crystal & space group & case & theory & remark & result & experiment \\
\hline
Cu₆KSe₂ & P4/mmm & - & DFT-r2SCAN & - & net spin moment 0.0 μB per atom & - \\
Cd3ZnS4 & P-43m & - & DFT-HSE06 & - & computed minimum direct energy gap 2.33 eV; computed band-gap energy (incl. SOC) 2.31 eV & - \\
magnesium orthosilicate & Cmc2₁ & - & DFT-r2SCAN & - & shear elastic modulus 103 GPa; elastic modulus (E) 261 GPa & Mg2SiO4 (forsterite, Pnma): Young's modulus 201.39 GPa; Mg2SiO4 (gamma): shear modulus 119 GPa \\
IrLa₆Rh & P-31c & - & DFT-r2SCAN & - & cell volume per atom 35 Å³ per atom & - \\
wurtzite aluminum arsenide & - & - & r²SCANh & - & cell volume per atom 23 Å³ per atom & AlAs (F-43m): volume 22.67 Å³/atom (diffraction) \\
O₁₀Re₂Yb₃ & C2/m & - & DFT-r2SCAN & - & density of states at the Fermi level with spin-orbit coupling 0.98 per eV per atom & - \\
Sc₅Y & Cm & - & DFT-r2SCAN & - & nearest-neighbour Sc–Sc distance 3.23 Å; nearest-neighbour bond length d(Y–Sc) 3.31 Å & - \\
SrP3 & C2/m & - & HSE06 + spin-orbit coupling & - & Seebeck coefficient α without doping (third most conductive axis, T = 300 K) -482 μV K⁻¹; Seebeck coefficient α without doping (third most conductive axis, T = 600 K) -278 μV K⁻¹; Seebeck coefficient α without doping (third most conductive axis, T = 900 K) -226 μV K⁻¹ & - \\
half-Heusler BiRhZr & - & temp. 300 K & DFT-r2SCAN & - & κ_lat 13 W/mK; isotopically pure κph 13 W/mK; lattice thermal conductivity at a crystallite size of 100 nm 6.5 W/mK; lattice heat diffusivity 7.1 mm²/s; volumetric specific heat at constant volume 1.81 MJ/(m³ K); anharmonic phonon line width in % of frequency (heat-capacity-weighted average) 0.54 & - \\
yttrium molybdate & P-42₁m & substitutional Cl on the O site (Cl_O), Wyckoff position 8f (0.04, 0.81, 0.1) & DFT-HSE06 & - & (+1/0) level relative to the valence band maximum 3.93 eV; (+1/0) level's depth below the conduction band minimum 1.09 eV & - \\
Cl₆CoMnNa & C2/c & - & r²SCAN+U & - & cell volume per atom 23 Å³ per atom & - \\
MgZr₄ & I4/m & - & DFT-r2SCAN & - & 4d-projected local density of states at the Fermi level per eV per zirconium atom 1.04 & - \\
barium americate & Imma & - & DFT-r2SCAN & - & nearest-neighbour bond length d(Am–O) 2.21 Å; nearest-neighbour bond length d(Ba–O) 2.70 Å & - \\
O₅PSrV & C2/c & temp. 600 K & r²SCAN+U & - & median mean free path of heat-carrying phonons 3.3 nm; median group speed of heat-conducting phonon modes 3.0 km/s; τ_median of heat-conducting phonons 1.3 ps & - \\
CsF₆RbTe & P3 & biaxially strained by +0.5% in the (0001) plane & HSE06+BSE & - & lowest direct exciton binding energy 2.154 eV; excitation energy of the lowest-lying bright excitonic state 4.109 eV; refractive index at 589 nm including excitonic effects 1.684 & - \\
In₂Li₂S₆Si & Cc & neutral In monovacancy (V_In) (site 2 of 2), 44-atom host supercell, chemical potentials taken from the elemental phases & DFT (LDA) & doubtful: it includes the strain energy of another functional's geometry & ΔEf 4.3 eV & - \\
Mg2PtZn3 & R-3m & - & DFT-HSE06 & - & lowest ω_opt(Γ) (< 0 if imaginary) 71.66 cm^-1 & - \\
Cl₆CsMoTl₂ & P2₁/c & - & r²SCAN+U+rVV10 & - & occupied Mo 4d band center relative to the valence band maximum -2.88 eV; electron occupation of the 3p subshell per chlorine atom 5.5; occupied Cl 3p band center relative to the valence band maximum -2.57 eV & - \\
Ba₂GeS₅Sc & Cmc2₁ & - & r²SCAN+rVV10 & - & mean Bader basin volume V_Bader of Ba 25.9 Å3; mean Bader basin volume V_Bader of Sc 10.9 Å3; mean Bader basin volume V_Bader of Ge 15.1 Å3; mean Bader basin volume V_Bader of S 30.0 Å3 & - \\
AuClO₃Se & P-1 & O monovacancy (V_O), Wyckoff 2i, x = 0.34, y = 0.65, z = 0.05, at equilibrium with the decomposition phases & r²SCAN+rVV10 with HSE06 band edges & further charges may be stable & formation energy ΔEf with the Fermi level at the center of the bandgap 1.06 eV & - \\
HfSn₂ & P6₄22 & - & DFT-PBEsol & - & E_form -0.4 eV per atom & - \\
monoclinic gallium oxide & - & Ca-Be pair (Ca_Ga–Be_Ga) & DFT-HSE06 & the host may rearrange around Be_Ga–Ca_Ga(+1); shallow levels aren't counted & highest stable charge state 1 e & - \\
AsLa₆P₅ & C2/m & - & r²SCAN+rVV10 & - & principal component of the electric field gradient at the arsenic site 0.06 ×10²¹ V/m²; As quadrupolar asymmetry parameter ηQ 0.38; As quadrupolar coupling constant CQ (absolute value) 0.444 MHz; highest As NQR frequency 0.227 MHz & - \\
Cr5Pb & Cmmm & - & DFT-r2SCAN & doubtful: it relaxed to a cell whose proportions differ from the given one's by over 8% & lowest ω_opt(Γ) (< 0 if imaginary) 83.58 cm^-1 & - \\
Ge₂K₂Mg₂O₇ & P-31m & - & r²SCAN + spin-orbit coupling & - & magnitude of the valence-band spin splitting 0.00 meV; linear-in-k valence-band spin-splitting parameter 0.00 eV Å; energy separation of the spin-split conduction bands 0.00 meV; spin-splitting parameter α of the conduction band 0.00 eV Å & - \\
LaSb3Te6 & P21/m & La on Sb's site, site 2e at 0.95 0.25 0.69, in the growth that favours it most & r²SCAN+rVV10 with HSE06 band edges & - & formation energy ΔEf with the Fermi level at the center of the bandgap 0.44 eV & - \\
Ag₂AsCr₂S₆ & C2/m & - & DFT-r2SCAN & - & splitting between the top valence band and the next same-spin band 0.30 eV & - \\
Sr3BiAlO6 & P21/c & - & DFT-r2SCAN & - & electron occupation of the 6s subshell per bismuth atom 1.6; occupied Bi 6s band center relative to the valence band maximum -9.42 eV; electron occupation of the 6p subshell per bismuth atom 1.6; occupied Bi 6p band center relative to the valence band maximum -4.18 eV; electron occupation of the 3p subshell per aluminum atom 0.7; occupied Al 3p band center relative to the valence band maximum -4.18 eV & - \\
K₈Sb₄Sn & Fd-3m & - & r²SCAN+rVV10 & - & occupied Sb 5s band center relative to the valence band maximum -7.69 eV; electron occupation of the 5p subshell per antimony atom 4.4; occupied Sb 5p band center relative to the valence band maximum -0.66 eV & - \\
Ga₂Hg₂Se₃Te & R3m & same cell size and shape as In₂Ga₂Se₃Te & rVV10 & without LO-TO splitting & highest optical phonon frequency at Γ 258 cm^-1 & - \\
Ba3AgZn & C2/m & - & DFT-r2SCAN & - & E_form -0.2 eV per atom & - \\
BeTe₂Zn & R3m & biaxially strained by +2.4% in the (0001) plane & mBEEF & - & computed electronic band gap 2.3 eV & - \\